At the r2SCAN level, YNiAl4 [Cmcm] shows a volumetric mass density of 4.15 g/cc, a decomposition energy ΔEd (compound minus competing phases) of -3 meV/atom, an E_coh per atom of 4.44 eV per atom and an electronic DOS g(EF) of 0.32 per eV per atom.
According to r2SCAN, Na2SnF6 [P4_2/mnm, tetragonal] has a shear modulus of elasticity of 17.7 GPa and an E of 46 GPa.
According to r2SCAN, CeCoAl [C2/m, monoclinic] has a volumetric mass density of 6.79 g/cc, an E_coh per atom of 4.56 eV per atom and an electronic DOS g(EF) of 0.70 per eV per atom.
At the r²SCAN+U level, FeO [C2/m, monoclinic] shows an E_form of -1.27 eV per atom. Experiment gives FeO (Fm-3m) a formation enthalpy of -272 kJ/mol (powder, tabulated thermochemical value).
At the r2SCAN level, Ta3Co3B2P [P-6, hexagonal] shows an atomic volume of 11.5 Å³/atom.
At the PBE level, MgGeN2 [R3m] shows a lowest zone-center optical phonon frequency (negative if imaginary) of 152.5 1/cm.
At the LDA level, Sb_Ge in ordered Si0.875Ge0.125 [P-43m, cubic] (sublattice concentration 1/4) shows a computed HOMO-LUMO gap of 0.000 eV.
According to r2SCAN, RbFe(SO4)2 [P-3, trigonal] has an E_form of -1.70 eV per atom.
According to AM05, ordered PbZr0.5Ti0.5O3 [R3m, rhombohedral] (-2% [0001] uniaxial strain) has an electron effective mass of 1.13 m_e.
At the PBE level, K3VO3S [P21/m] shows a computed smallest direct gap of 3.10 eV.
According to PBE, A15 V3Ir has a K0 of 239 GPa.
According to r2SCAN, gray tin (Sn) (-0.8% [110] uniaxial strain) has a density of states within about 0.2 eV of the Fermi energy of 0.030 states/eV per atom, a strain energy per atom of 0.469 meV/atom and a σ_uniaxial (tensile > 0) of -0.524 GPa.
According to HSE06, Li2Pt(OH)6 [P-3] has a computed band gap of 4.61 eV.
At the SCAN level, ordered Ge0.5Si0.5C [P-4m2, tetragonal] (remark: doubtful: it includes the strain energy of another functional's geometry) shows an E_form of 0.04 eV per atom.
At the r2SCAN level, Li7P2Cl [R3m, rhombohedral] shows a net magnetization of 0.00 Bohr magnetons per atom.
At the r²SCAN, for the best-conducting or the mean polarisation level, half-Heusler MgAuSn [F-43m, cubic] shows a lowest plasmon energy (best-conducting or mean polarization) of 2.13 eV.
According to r²SCAN, averaged at 300 K, MgCd2TeO6 [P2_1/c, monoclinic] has a mean hole effective mass mh* of 2.83 m_e.
According to LAK, A15 V3Si [Pm-3n] (remark: doubtful: it includes the strain energy of another functional's geometry) has an E_form of -0.44 eV per atom. When V3Si (Pm-3n) is measured, the formation enthalpy is -163 kJ/mol (at 298.15 K, by fluorine combustion calorimetry).
At the r2SCAN level, Na2MgC4 [C2/m, monoclinic] shows an E_form of 0.17 eV per atom.
According to HSE06, NaGdS2 [R-3m, rhombohedral] has a maximum local magnetic moment of 6.98 Bohr magnetons and a net magnetization of 0.00 T. When it is measured, the saturation moment per atom is 1.8 μB (powder, 0.5 K, SQUID magnetometry).
According to HSE06, Bi2GeO5 [Cmc2_1, orthorhombic] has a computed band gap of 3.76 eV. As measured, Bi2GeO5 (orthorhombic, Cmc21) has an optical gap of 3.35 eV (powder, nanostructure, from absorption edge near 370 nm, nanosheet microflowers, UV-vis diffuse reflectance).
At the PBEsol level, Zn2SeTe [P-4m2] shows a computed smallest direct gap of 0.910 eV. In the lab, ZnSe0.5Te0.5 (alloy, F-43m) shows a band gap of 2.3 eV.
According to r²SCAN, tantalum-doped MoSe2 with a dopant concentration of 10^20.55 cm⁻³, grown at 1100 °C and anion share 0.7 has a common logarithm of the number of holes per cubic centimeter of 20.55, a log10 of the solubility limit in cm⁻³ of 20.98 and a dopant supersaturation of -0.289 eV.
At the r2SCAN level, EuIr3B2 [P6/mmm] shows an atomic volume of 13.5 Å³/atom.
At the PBE level, ZrTi2N2O [I4mm, tetragonal] shows a density of states within about 0.2 eV of the Fermi energy of 0.521 states/eV per atom.
At the r²SCAN+rVV10 level, MgSeO3·H2O [Pmn21] shows a volumetric mass density of 2.95 g/cc, a decomposition energy ΔEd (compound minus competing phases) of 16 meV/atom and an E_coh per atom of 4.12 eV per atom.
At the LDA against the same mixture level, Pb(OH)4 [Fdd2] (compare: mixture) shows an energy above the competing phase assemblage in the local-density approximation of 34 meV/atom.
At the r²SCAN+rVV10 level, MoO3 [P31c] shows an atomic volume of 14.8 Å³/atom. Experimentally, MoO3 (Pnma) has a volume of 12.69 Å³/atom (diffraction).
At the r2SCAN level, TlEr2In3O9 [P63cm] shows a K0 of 157 GPa.
At the PBEsol level, Cd2ZnSe3 [I-4m2] shows a lowest zone-center optical phonon frequency (negative if imaginary) of 41.37 1/cm, a lattice thermal conductivity (κxx + κyy + κzz)/3 at 300 K of 5.566 W/(m·K), a κL (⊥ c, 300 K) of 6.073 W/(m·K) and a direction-averaged lattice contribution to the thermal conductivity at 300 K with every element isotopically pure of 5.686 W/(m·K). In the lab, Cd2ZnSe3 (alloy, P63mc) shows a thermal conductivity of 2.449 W/(m K) (295 K, photopyroelectric diffusivity and effusivity).
According to Stillinger-Weber (force field), CdZnSe2 [P-4m2] (at 6 GPa) has an atomic volume of 23.0 Å³/atom.
At the r2SCAN level, Rb2ZnTe2 [Ibam, orthorhombic] shows a volumetric mass density of 4.17 g/cc and an E_coh per atom of 2.56 eV per atom.